Simulation summary

When ScAu<sub>2</sub>Al in Fm-3m, #225 is calculated with r²SCAN with the coupling to phonons, the Sommerfeld coefficient γ in r2SCAN is 10.58 mJ/(mol K²). Measurements on it find a Sommerfeld coefficient of 10 mJ/(mol K²) (roughly, below about 0.9 K, from the heat capacity, on a polycrystal).